Calculated properties

According to HSE06, Mg4Mn5O18Te3 in C2/c, monoclinic has a magnitude of the largest Mn magnetic moment within atomic spheres of 4.13 Bohr magnetons.

At the r²SCAN level, LiNbO3-type GeO3Zn shows an average QTAIM charge of Zn of 1.37 e, an average QTAIM charge of Ge of 2.55 e and an average QTAIM charge of O of -1.31 e.

At the r²SCAN level, Co2IrNi8 in C2/m, monoclinic (remark: metallic, and in good metals electrons carry most of the heat) shows a ratio of bulk to shear moduli (K/G) of 2.20, a P-wave velocity V_P of 5.87 km/s, a transverse speed of sound of 3.12 km/s, a Debye velocity of 3.49 km/s, a Debye temperature of 468 K and an amorphous limit of the lattice thermal conductivity of 1.4 W m-1 K-1.

According to r²SCAN, CdNaO4V in Cmcm, orthorhombic has an incompressibility of 64 GPa.

According to HSE06, the point defect H_i in P2Sr2Zn in Cmc2_1, orthorhombic has a transition level ε(-1/+1) measured from the VBM of 0.83 eV and a transition level ε(-1/+1) measured down from the CBM of 0.71 eV.

At the r²SCAN level, MgPtSi in Pnma, orthorhombic shows a plasma frequency of 5.18 eV, an rms Fermi velocity ⟨v_F²⟩^(1/2) of 7.63 ×10⁵ m/s, a ρλ of 15.0 ×10⁻¹⁶ Ω m², a minimum plasma frequency of 4.44 eV, a largest principal plasma frequency of 5.65 eV and a product of resistivity and electron mean free path along the most favourable axis of 12.3 ×10⁻¹⁶ Ω m².

According to r²SCAN, MgS2Te2Zn3 in R3m, rhombohedral has an orientationally averaged effective hole mass (harmonic average) of 0.358 m₀.

At the LDA level, AsBiLa2 in R-3m, rhombohedral shows a DOS near E_F (about ±0.2 eV) of 0.163 states/eV per atom and an average v_F of 4.337 10⁵ m/s.

At the PBE0 level, Ba2MnTeO6 in Fm-3m (+0.75% biaxial strain in the (001) plane) (remark: not the ground state) shows a largest local spin magnetic moment μ_spin of 4.422 Bohr magnetons, an energy relative to the unstrained structure of 0.916 meV per atom and an avg. in-plane stress (+ = tension) of 1.386 GPa. Experiment gives unstrained Ba2MnTeO6 (Fm-3m) an ordered moment of 4.34 μB (for Mn, 2.1 K, neutron powder diffraction).

According to r²SCAN, a Mg2Si2Sr(103) slab in I4/mmm, tetragonal has a surface formation energy of 0.69 J/m^2.

According to r2SCAN with spin–orbit coupling, Ca3Cr2O8 in C2 has a Cr orbital moment for magnetization along the b axis of -0.014 Bohr magnetons and a m_orb(Cr) for M ∥ [0.01 0 1] of -0.012 Bohr magnetons.

At the r²SCAN level, HfN2Sr in P4/nmm, tetragonal shows an average vibrational frequency of the strontium atoms of 119 cm⁻¹, an average vibrational frequency of the hafnium atoms of 175 cm⁻¹ and an average vibrational frequency of the nitrogen atoms of 457 cm⁻¹.

According to r2SCAN+rVV10, P-6m2 WC(11-20) on R-3 NiTiO3(0001) (remark: this method failed a lab check: work of separation) has an interface separation energy of 2.66 J/m^2.

At the r2SCAN+rVV10 level, BiCl5CuK in C2/c, monoclinic shows a distance to the convex hull of 43 meV per atom, an energy of cohesion of 3.11 eV atom⁻¹, a density of 3.61 g/cm^3 and a ΔH_f (incl. SOC) of -1.291 eV atom⁻¹.

According to r²SCAN, the point defect Au_Rh in MnNb6Rh in Pm-3, cubic (1/4 substitution) has a DOS near E_F (about ±0.4 eV) of 0.851 states/eV per atom.

According to r2SCAN with HSE06 band edges, N on S's site in PtS in P42/m (in the growth that favours it most) has an E_f(q = 0, E_F = E_VBM) of 3.96 eV and an E_f(q = -1, E_F = E_VBM) of 4.02 eV.